## Ba3(VO4)2 (Sr3(PO4)2 type, R-3m, hexagonal axes, 39 atoms per cell, single crystal, X-ray diffraction)
Experimental results
volume of the conventional unit cell: 612.1 Å³

## AlClO (Pmmn, 6 atoms per cell, diffraction)
Experimental results
volume of the conventional unit cell: 100.2 Å³

## Tl2O3 (avicennite, Ia-3, 80 atoms per cell, diffraction)
Experimental results
volume of the conventional unit cell: 1172 Å³

## Cu2HgSnS4 (stannite, I-42m, 16 atoms per cell, 300 K)
Experimental results
volume of the conventional unit cell: 338 Å³

## N2H10SiC6F6 (P2/c, 50 atoms per cell, 100 K, diffraction)
Experimental results
volume of the conventional unit cell: 469.8 Å³

## Ga2U (AlB2 type, P6/mmm, 3 atoms per cell)
Experimental results
volume of the conventional unit cell: 62 Å³

## Mg2TiO4 (spinel, Fd-3m, 56 atoms per cell, 298 K)
Experimental results
volume of the conventional unit cell: 602.1 Å³

## K2Ni(SeO3)2 (R-3m, hexagonal axes, Z = 3)
Experimental results
volume of the conventional unit cell: 481.7 Å³